The atomic electron affinity of titanium is 0.076 eV. The atomic electron affinity of platinum is 2.13 eV. In the gas phase, cesium has an atomic electron affinity of 0.47 eV as a free atom. The measured atomic electron affinity of iodine is 3.06 eV.